Calculated properties

As vacancy in Ca6Sb2AsP [P21/c] was studied in r²SCAN+rVV10 with HSE06 band edges, where its unpaired electron count at charge +2 equals 1, its unpaired electron count at charge +1 equals 0.00 and its unpaired electron count at charge 0 equals 1.
Within DFT-r2SCAN, Y₄PTeS₂ [P2/m, monoclinic] is found to have a Fermi-level density of states of 0.36 per eV per atom.
Within DFT-r2SCAN, Zr6RuSb2 [P-62m] is found to have a shear elastic modulus of 60.7 GPa, a Young's modulus of 156 GPa, a ν of 0.29, a density ρ of 7.56 g/cm3, a bulk modulus (K) of 122 GPa and a universal anisotropy index (5G_V/G_R + K_V/K_R − 6) of 0.11.
Within DFT-r2SCAN, PtPd₂Cr [P4/mmm, tetragonal] is found to have a theoretical band gap with SOC of 0.00 eV.
A (210)-oriented surface of cubic HfSrO₃ (top layer HfO₂, then SrO, from the bulk band edges) was studied in DFT-r2SCAN, where its E_vac − E_VBM equals 5.53 eV.
Fm-3m HfN(100) on R-3m CuInO2(01-12) was studied in r²SCAN+rVV10, where its minimum distance across the interface d_min equals 2.13 Å and its interface dipole potential equals -1.53 eV.
Within r²SCAN+rVV10 shifted to the HSE06 gap, C₂₀H₄₀Cl₂CoN₈O₆ [P1̄, triclinic] is found to have a photon energy at which the direct absorption coefficient reaches 1 μm⁻¹ of 6.28 eV, a theoretical excess of the optical onset over the energy gap of 1.67 eV, a photon energy at which the direct absorption coefficient reaches 10 μm⁻¹ of 7.90 eV, a direct absorption coefficient at 589 nm of 0.00 per μm and an ideal solar conversion efficiency of a 0.5 micron thick PV cell without phonon-assisted absorption of 0.0 %.
amorphous La88Al12 oxide was studied in r²SCAN+rVV10 (remark: a learned potential made the glass), where its density ρ equals 6.00 g/cm3.
Within DFT-r2SCAN, CaHf2F11 [Ibam] is found to have a saturation magnetization of 0.056 T and a spin polarization at E_F of -100 %.
Within DFT-r2SCAN, Ir₆Hf₂B [Fm3̄m, cubic] is found to have a Fermi-level DOS projected onto Hf 5d orbitals (per eV per Hf atom) of 0.067, a Fermi-level DOS projected onto Ir 5d orbitals (per eV per Ir atom) of 0.45 and a Fermi-level DOS projected onto B 2p orbitals (per eV per B atom) of 0.061.
ZnPdTb [P6̄2m, hexagonal] was studied in DFT-r2SCAN, where its Fermi-level DOS projected onto Tb 5d orbitals (per eV per Tb atom) equals 1.11, its Fermi-level DOS projected onto Pd 4d orbitals (per eV per Pd atom) equals 0.16 and its Fermi-level DOS projected onto Zn 3d orbitals (per eV per Zn atom) equals 0.008.
CaSn2Sb2 [R-3m] was studied in r²SCAN+rVV10, where its spectral reflectance R(λ) at 450 nm equals 62 %, its spectral reflectance R(λ) at 550 nm equals 55 %, its spectral reflectance R(λ) at 633 nm equals 52 % and its spectral reflectance R(λ) at 650 nm equals 52 %.
Al₂MgCa₂Si₃O₁₂ [P1, triclinic] was studied in DFT-r2SCAN, where its elastic stiffness constant C11 equals 259 GPa, its elastic stiffness constant C12 equals 72.5 GPa, its elastic stiffness constant C13 equals 75.0 GPa, its elastic stiffness constant C22 equals 255 GPa, its elastic stiffness constant C23 equals 76.3 GPa and its elastic stiffness constant C33 equals 268 GPa.
C₄H₅AgN₄O₃ [P2₁, monoclinic] was studied in r²SCAN+rVV10, where its electron effective mass m* equals 2.90 mₑ.
PuLa₃K₄Te₈ [R3̄m, rhombohedral] was studied in r²SCAN+rVV10, where its density of states effective mass for electrons equals 8.1 mₑ, its effective conduction band density of states (300 K) equals 5.8e+20 per cm³, its energy separation to the next conduction band of the same spin equals 0.00 eV, its energy separation to the opposite-spin conduction band minimum equals 0.75 eV, its effective hole mass equals 3.6 mₑ and its DOS effective mass m*_DOS (holes) equals 1.6 mₑ.
Hf₃Sc₅N₈ [R3̄m, rhombohedral] was studied in DFT-r2SCAN, where its DOS at E_F with SOC equals 0.20 per eV per atom and its cohesive energy per atom with spin-orbit coupling (SOC) equals 6.93 eV/atom.
MgRuPdSn [F-43m] was studied in DFT-r2SCAN, where its electron occupation of the 4d subshell per ruthenium atom equals 7.9, its Ru 4d-band center vs. E_F (occupied states) equals -2.10 eV, its electron occupation of the 4d subshell per palladium atom equals 9.4, its Pd 4d-band center vs. E_F (occupied states) equals -3.97 eV, its electron occupation of the 5s subshell per tin atom equals 1.3 and its Sn 5s-band center vs. E_F (occupied states) equals -8.80 eV.
BiGaO3 [Cm] (+2% biaxial strain in the (001) plane) was studied in HSE06+BSE, where its refractive index at λ = 589 nm from the Bethe–Salpeter equation equals 2.368.
Within sX-LDA, NaCsO₂ [C2/c, monoclinic] is found to have a theoretical energy gap of 3.25 eV.
MgAg₂TeS₄ [Imma, orthorhombic] was studied in DFT-r2SCAN, where its real relative permittivity (n² − k²) at 633 nm equals 9.0 and its optical dielectric constant (imaginary part, 633 nm) equals 19.
Within r²SCAN+rVV10, C9H6N2O5 [P-1] is found to have a hull distance of 219 meV per atom, a cohesive energy per atom of 5.32 eV/atom and a density ρ of 1.74 g/cm3.
Cs2MgH4 [I4/mmm] was studied in DFT-r2SCAN, where its mean atomic volume equals 19.5 Å³ per atom. Experiment gives Cs2MgH4 (Pnma) a volume of 23.59 Å³/atom (diffraction).
BaPtAs₂O₈ [C2/m, monoclinic] was studied in DFT-r2SCAN, where its electron effective mass m_e* along the b direction equals 0.71 mₑ and its electron m* at 3° relative to [101̄] equals 3.5 mₑ.
IrZr₅ [Cmmm, orthorhombic] was studied in PET-OMat-S (machine-learned potential), where its lowest q = 0 optical phonon frequency ν_opt (minus sign if imaginary) equals 76.96 cm^-1.